compound & symmetry & system & functional & remark & result & expt. \\
\hline
Ba$_2$ZnSi$_2$O$_7$ & C2/c & Zn$_{Ba}$ center, under the most favorable growth conditions for the defect & r²SCAN with HSE06 band edges & - & defect formation energy at the valence band maximum (q = +1) 0.68 eV; defect formation energy at the valence band maximum (q = 0) 1.79 eV; defect formation energy at the valence band maximum (q = -1) 6.22 eV; defect formation energy at the valence band maximum (q = -2) 10.96 eV & - \\
TbNb$_4$S$_8$ & P6$_3$/mmc & - & r2SCAN meta-GGA & 4f moments left out; the magnetic order is undecided & magnetization M 0.0 μ_B/atom & - \\
BaAg$_2$Sn$_2$ & I4/mmm & under biaxial strain of +1.5% in the (100) plane, other dimensions fixed & r2SCAN meta-GGA & - & lowest Γ-point phonon frequency excluding acoustic modes (imaginary reported as negative) 12.09 cm^-1 & - \\
CsNI & C2/m & - & r²SCAN+rVV10 & - & energy above the convex hull 72 meV/atom; cohesion energy 3.49 eV per atom; density 3.23 g/cm^3; DFT+SOC formation energy -1.136 eV per atom & - \\
(111)-oriented WMo$_2$Tc$_3$Al surface & P4/mmm & - & r2SCAN meta-GGA & - & E$_{surf}$ 3.0 J/m² & - \\
BeCdGe$_2$Bi$_4$ & I-4 & - & SevenNet-0 (machine-learned potential) & - & lowest Γ-point phonon frequency excluding acoustic modes (imaginary reported as negative) 25.54 cm^-1 & - \\
Ba$_2$CaAg$_3$Sb$_4$ & P-4m2 & - & r²SCAN+rVV10 & - & modulus of rigidity (G) 23.2 GPa; Young's modulus E 60.6 GPa; negative ratio of transverse to axial strain 0.30; density 6.51 g/cm^3; B 51.4 GPa; elastic anisotropy index Aᵁ 0.10 & - \\
Ag3FeO4 & I-42m & - & r²SCAN+U & - & DOS at E$_F$ 0.49 per eV per atom & - \\
BaGa$_2$Si$_2$ & Cmcm & - & r2SCAN meta-GGA & - & number of electrons in occupied 3p states per Si atom 3.0; centroid of the occupied Si 3p PDOS (E$_F$ = 0) -3.50 eV & - \\
Na$_2$LaHgF$_8$ & P-1 & - & r2SCAN meta-GGA & - & absolute difference between majority- and minority-spin VBM energies 0.19 eV; fully spin-polarised energy range at the bottom of the conduction band 3.75 eV & - \\
MgPtIn & P-62m & - & r2SCAN meta-GGA & - & modulus of rigidity (G) 25.9 GPa; Young's modulus E 70.9 GPa; negative ratio of transverse to axial strain 0.37; density 9.72 g/cm^3; B 74.8 GPa; elastic anisotropy index Aᵁ 3.1 & - \\
PdAgAu2Sn6 & P21/c & - & r2SCAN meta-GGA & - & calculated energy band gap 0.0 eV & - \\
SrHfGeO$_5$ & C2/c & temperature: 300 & HSE06 hybrid DFT & - & largest eigenvalue of the HSE06 κ$_l$ tensor at 300 K 3.52 W/(m K); average isotopically pure lattice thermal conductivity at 300 K (BTE, HSE06) 2.67 W/(m K); Γ$_{4ph}$/Γ$_{total}$ of heat-carrying modes (300 K, BTE, HSE06) 12.4 %; κ-weighted median phonon MFP (HSE06, BTE, 300 K) 8.2 nm; HSE06 lattice thermal conductivity in the a direction at 300 K from the phonon BTE 2.86 W/(m K); b-axis lattice thermal conductivity at 300 K (HSE06, phonon BTE) 2.18 W/(m K) & - \\
Bi$_2$S$_3$ & R-3m & - & r²SCAN+rVV10 and r²SCAN & - & electron Fröhlich coupling constant 0.755; e⁻ polaron binding energy 21 meV; electron polaron effective mass 0.28 m_0; hole Fröhlich parameter α$_h$ 1.17; polaronic binding energy of a hole 34 meV; effective mass of the hole polaron 0.84 m_0 & - \\
ordered LaAs$_{0.5}$P$_{0.5}$ & P4/mmm & - & r²SCAN+rVV10 & - & minimum lanthanum–arsenic bond distance d$_{min}$ 3.06 Å; minimum lanthanum–phosphorus bond distance d$_{min}$ 3.06 Å & - \\
Li2Ba2TeO6 & R-3m & - & r2SCAN meta-GGA & - & lithium electric field gradient (V$_{zz}$) 0.55 ×10²¹ V/m²; Li-site field-gradient asymmetry parameter 0.00; modulus of the lithium nuclear quadrupole coupling e²Qq/h 0.531 MHz; highest NQR transition frequency for Li 0.265 MHz; barium electric field gradient (V$_{zz}$) 7.23 ×10²¹ V/m²; Ba-site field-gradient asymmetry parameter 0.00 & - \\
Ni$_2$Cu$_8$Zn & C2/m & - & r2SCAN meta-GGA & - & d$_{NN}$(Cu–Cu) 2.49 Å; minimum nickel–copper bond distance d$_{min}$ 2.51 Å; minimum nickel–zinc bond distance d$_{min}$ 2.52 Å & - \\
C40 CrSi$_2$ & - & under biaxial strain of -1% in the (0001) plane & DFT (PBEsol) & without LO-TO splitting & highest Γ-point phonon frequency 491 cm^-1 & unstrained CrSi2 (P6422): highest zone-centre phonon = 456 cm⁻¹ (single crystal, 295 K, circularly polarised Raman) \\
Ca$_3$Mg$_4$Ge$_4$ & Immm & - & r2SCAN meta-GGA & - & d$_{NN}$(Ge–Ge) 2.65 Å; minimum magnesium–germanium bond distance d$_{min}$ 2.71 Å; minimum calcium–germanium bond distance d$_{min}$ 3.11 Å & - \\
TlTmSe$_2$ & R-3m & at T = 300 K & r²SCAN+rVV10 & - & κ$_L$,a 1.8 W/(m K); lattice contribution to the b-axis thermal conductivity 1.8 W/(m K); LTC along the c-axis 1.3 W/(m K) & - \\
Rb$_3$PbPu$_3$Se$_8$ & R-3m & - & r²SCAN+rVV10 & - & 6s-projected local density of states at the Fermi level per eV per lead atom 0.005; 6p-projected local density of states at the Fermi level per eV per lead atom 0.029; 6d-projected local density of states at the Fermi level per eV per plutonium atom 0.062; 5f-projected local density of states at the Fermi level per eV per plutonium atom 2.74; 4p-projected local density of states at the Fermi level per eV per selenium atom 0.048 & - \\
La$_6$UO$_{12}$ & R-3 & under biaxial strain of +1.5% in the (0001) plane, other dimensions fixed & r2SCAN meta-GGA & without LO-TO splitting & highest Γ-point phonon frequency 676 cm^-1 & - \\
TiPd$_9$In$_2$ & P4/mmm & - & r2SCAN meta-GGA & - & imaginary part of the dielectric constant due to interband transitions at 0.5 eV 63; imaginary part of the dielectric constant due to interband transitions at 0.75 eV 52; imaginary part of the dielectric constant due to interband transitions at 1 eV 30; imaginary part of the dielectric constant due to interband transitions at 1.25 eV 39; imaginary part of the dielectric constant due to interband transitions at 1.5 eV 40; imaginary part of the dielectric constant due to interband transitions at 2 eV 38 & - \\
Y3ZrO & Pm-3m & (111) surface & r2SCAN meta-GGA & - & E$_{surf}$ 1.2 J/m² & - \\